Calculated properties

Mn2BaP2 [I4/mmm] by r2SCAN meta-GGA -> spin moment of Mn 3.70 μB; vs expt.: ordered moment 4.2 μB (for Mn, give or take 0.1, at a low temperature)
Ta6PbCs2Cl18 [R-3] by r2SCAN meta-GGA -> field gradient Vzz (Cs) 2.24 ×10²¹ V/m², field gradient's asymmetry (Cs) 0.00, quadrupole coupling size (Cs) 0.186 MHz, highest NQR line (Cs) 0.040 MHz, field gradient Vzz (Pb) -1.54 ×10²¹ V/m², field gradient's asymmetry (Pb) 0.00
TaY2S5 [Pnnm] by r²SCAN+rVV10 -> volume 19.9 Å³ per atom
Bi3Pt4Ba2Sb [P-4m2] by r²SCAN+rVV10 -> electrons per atom (filled shells, Ba 5p) 6.0, band centre from the Fermi level (filled shells, Ba 5p) -13.66 eV, electrons per atom (filled shells, Pt 5d) 9.2, band centre from the Fermi level (filled shells, Pt 5d) -3.17 eV, electrons per atom (filled shells, Bi 6s) 1.8, band centre from the Fermi level (filled shells, Bi 6s) -11.34 eV
ZnSi0.643Ge0.357As2 [I-42d], disordered solid solution by HSE06 hybrid DFT -> calculated band gap with spin-orbit coupling 1.58 eV
K2ZrB2O6 [R-3m], silicon substituting for boron (SiB), at the chemical potential limit most favorable to the defect by r²SCAN with HSE06 band edges (remark: further charges may be stable) -> formation energy with Fermi level in mid gap 1.70 eV
Rb2HgSe2O6 [R-3m] by r2SCAN meta-GGA -> calculated least direct gap with spin-orbit coupling 2.59 eV
Mo6SrSe4S4 [P1], (001) facet, terminated by Se over MoSeS and, on the other side, terminated by Sr over Se and Mo by r2SCAN meta-GGA -> mean surface energy 0.56 J/m², mean tensile surface stress averaged over directions 0.1 N/m
GaIn2Ag [P4/mmm] by r2SCAN meta-GGA -> width of hyperbolic range 0.00 eV, mean interband ε2 from 800 to 2500 nm 68
Sc3MgCa3Se8 [R-3m] by r2SCAN meta-GGA -> states at the Fermi level 0.25 per eV per atom
Cu2Ni2Ca3P4 [P-3m1] by r2SCAN meta-GGA -> interband ε2 (3 eV) 7.0, interband ε2 (5 eV) 7.4
PtNiMnTa [Pmmm] by r2SCAN meta-GGA -> interband ε2 (3 eV) 25, interband ε2 (5 eV) 9.1
Pb3PoO4Br2 [Amm2] by r2SCAN meta-GGA -> formation energy -1.25 eV per atom
AlGa2ScN4 [Amm2], -0.75% axial strain in the [100] direction by r2SCAN meta-GGA -> lattice constant a 3.205 Å, lattice constant b 6.522 Å, lattice constant c 9.113 Å, density 4.662 g/cm³, mean distance to the nearest neighbour 1.934 Å, shortest distance from Sc to its first shell of neighbours 2.025 Å
Pd5Al6 [Immm] by r2SCAN meta-GGA -> interband ε2 (0.5 eV) 79, interband ε2 (0.75 eV) 67, interband ε2 (1 eV) 32, interband ε2 (1.25 eV) 18, interband ε2 (1.5 eV) 11, interband ε2 (2 eV) 5.6
Ba4SbBiO [I4mm], (100) surface, 13.0 Å film by r²SCAN+D4 -> surface energy 0.68 J/m²
BaLa2Pt9 [R-3m] by r2SCAN meta-GGA -> shear modulus 53.5 GPa, Young's modulus 144 GPa, Poisson ratio 0.35, density 15.3 g/cm³, hydrostatic bulk modulus 159 GPa, universal anisotropy index 0.38
Hf2MnRh [P4/mmm], (110) surface, 6.7 Å film by r2SCAN meta-GGA -> magnetic moment 0.63 μB per atom
CaF2 (111) (Fm-3m)/Sr2PdO3 (101) (Immm) heterointerface, lattice match 2 by r²SCAN+rVV10 with HSE06 band edges -> valence offset (film less substrate) -5.20 eV, conduction offset (film less substrate) 2.26 eV
Cs2Dy2SeS3 [R-3m] by HSE06 hybrid DFT (remark: 4f levels left out) -> calculated least direct gap 2.80 eV, calculated band gap with spin-orbit coupling 2.71 eV
Ca2CdN2 [I4/mmm] by r2SCAN meta-GGA -> nearest neighbours (Cd–N) 2.05 Å, nearest neighbours (Ca–N) 2.39 Å
Cu3Ag3P2S8 [P1] by r²SCAN with HSE06 band edges (remark: only lower bounds) -> p type limit above valence band -0.74 eV, n type limit below conduction band 1.37 eV
YSi4B18C [C2/m] by r2SCAN meta-GGA -> mean Bader basin volume (Y) 13.4 Å³, mean Bader basin volume (Si) 13.0 Å³, mean Bader basin volume (B) 8.7 Å³, mean Bader basin volume (C) 12.5 Å³
Ga3Ir4Sr2Ge [P-4m2] by r2SCAN meta-GGA -> elastic constant (C11) 176 GPa, elastic constant (C12) 80.5 GPa, elastic constant (C13) 108 GPa, elastic constant (C33) 169 GPa, elastic constant (C44) 42.3 GPa, elastic constant (C66) 37.7 GPa